{"formula": "ordered Ba₀.₂₅Ca₁.₇₅N", "sg": "#11", "xc": "r²SCAN+rVV10", "bulk modulus [GPa]": 42}
{"formula": "Au(100) on CsHgF₃(100)", "xc": "r²SCAN+rVV10 with HSE06 band edges", "remark": "this method failed a lab check: a barrier's change between two metals on one substrate", "electron barrier [eV]": 1.11, "hole barrier [eV]": 1.22}
{"formula": "C5H3N3O2", "sg": "P21/c", "xc": "r²SCAN+rVV10", "formation energy [eV/atom]": -0.32}
{"formula": "Al", "sg": "Immm", "measured": "Al (Fm-3m): volume = 16.41 Å³/atom (diffraction)", "xc": "r2SCAN", "volume [Å³/atom]": 17.1}
{"formula": "Mg₄ZnCdS₆", "sg": "#12", "xc": "r2SCAN", "static dielectric constant": 26.2}
{"formula": "LaCu₁₆Hg₇AlSi₇Te₃₂", "sg": "#111", "xc": "HSEsol", "net magnetic moment [μB/atom]": 0.00}
{"formula": "TiGe₂(010) deposited on rhombohedral Ga₂O₃(0001)", "xc": "r²SCAN+rVV10", "shortest distance across [Å]": 2.20, "interface dipole [eV]": 0.37}
{"formula": "KGdBeSe₃", "sg": "#63", "xc": "r²SCAN+rVV10", "nearest neighbours (Be–Se) [Å]": 2.22, "nearest neighbours (Gd–Se) [Å]": 2.84, "nearest neighbours (K–Se) [Å]": 3.31}
{"formula": "LaSb₃Te₆", "sg": "#11", "case": "hydrogen interstitial", "xc": "HSE06", "transition level above valence band (+1/-1) [eV]": 0.48, "transition level below conduction band (+1/-1) [eV]": 0.36}
{"formula": "InSbS", "sg": "#11", "xc": "vdW-DF2", "volume [Å³/atom]": 32.1}
{"formula": "InSnCrF₆", "sg": "#143", "xc": "r²SCAN+rVV10", "remark": "doubtful", "elastic constant C33 [GPa]": 19.67, "elastic constant C44 [GPa]": 16.28, "largest spin moment on one atom [μB]": 2.530, "Poisson's ratio (Hill average)": 0.268}
{"formula": "KNaBeH₄", "sg": "#173", "xc": "r2SCAN", "formation energy [eV/atom]": -0.31}
{"formula": "Sr₂Bi₂O₅", "sg": "#11", "case": "mobile electrons", "xc": "r²SCAN+SOC", "Seebeck coefficient at 300 K (doping 1e+18 per cm³) [μV/K]": -594, "Seebeck coefficient at 300 K (doping 1e+19 per cm³) [μV/K]": -397, "Seebeck coefficient at 300 K (doping 1e+20 per cm³) [μV/K]": -210, "Seebeck coefficient at 300 K (doping 1e+21 per cm³) [μV/K]": -56}
{"formula": "UPd₂Al₃", "sg": "#191", "case": "(213̄1)-oriented surface", "xc": "r2SCAN", "work function [eV]": 4.03}
{"formula": "Si₃Se₄", "sg": "#55", "case": "-1.6% [010] uniaxial strain", "xc": "r2SCAN", "lowest optical phonon at the zone centre (negative if imaginary) [cm⁻¹]": 39.31}
{"formula": "Sc₆Sn₂N", "sg": "#225", "xc": "HSE12", "density of states within about 0.2 eV of the Fermi level [states/eV per atom]": 0.724}
{"formula": "GdCu2Sn2", "sg": "P4/nmm", "case": "(100) surface, ending in GdCu2Sn2 over GdCu2Sn2", "xc": "r2SCAN", "work function [eV]": 4.22}
{"formula": "Al4Sb3As", "sg": "P-43m", "case": "C on As's site", "xc": "r²SCAN+rVV10 with HSE06 band edges", "transition level above valence band (0/-1) [eV]": 0.09, "transition level below conduction band (0/-1) [eV]": 1.33}
{"formula": "ordered Hf₀.₅Zr₄.₅In", "sg": "#123", "xc": "r2SCAN", "shear modulus [GPa]": 49.0, "Young's modulus [GPa]": 126, "Poisson ratio": 0.29, "density [g/cm³]": 7.50, "hydrostatic bulk modulus [GPa]": 97.9, "universal anisotropy index": 1.0}
{"formula": "Cu₂ZnSiTe₃S", "sg": "#8", "case": "nitrogen on the sulfur site", "xc": "HSE06", "transition level above valence band (0/-1) [eV]": 0.03, "transition level below conduction band (0/-1) [eV]": 1.07}
{"formula": "TaNi₂Zn", "sg": "#225", "xc": "r2SCAN", "electrons per atom (filled shells, Ta 5d)": 4.3, "band centre from the Fermi level (filled shells, Ta 5d) [eV]": -3.09, "electrons per atom (filled shells, Ni 3d)": 8.8, "band centre from the Fermi level (filled shells, Ni 3d) [eV]": -2.39, "electrons per atom (filled shells, Zn 3d)": 9.9, "band centre from the Fermi level (filled shells, Zn 3d) [eV]": -7.40}
{"formula": "N2H8AtCl", "sg": "F-43m", "case": "at 6 GPa", "xc": "PBEsol+SOC", "volume [Å³/atom]": 9.7}
{"formula": "Pt₄Fe₄Ga", "sg": "#139", "xc": "MACE-MPA-0 (machine-learned potential)", "bulk modulus [GPa]": 204}
{"formula": "AgInGeSe₄", "sg": "#82", "xc": "r2SCAN", "refractive indices for light polarised (across c)": 2.655, "refractive indices for light polarised (along c)": 2.678}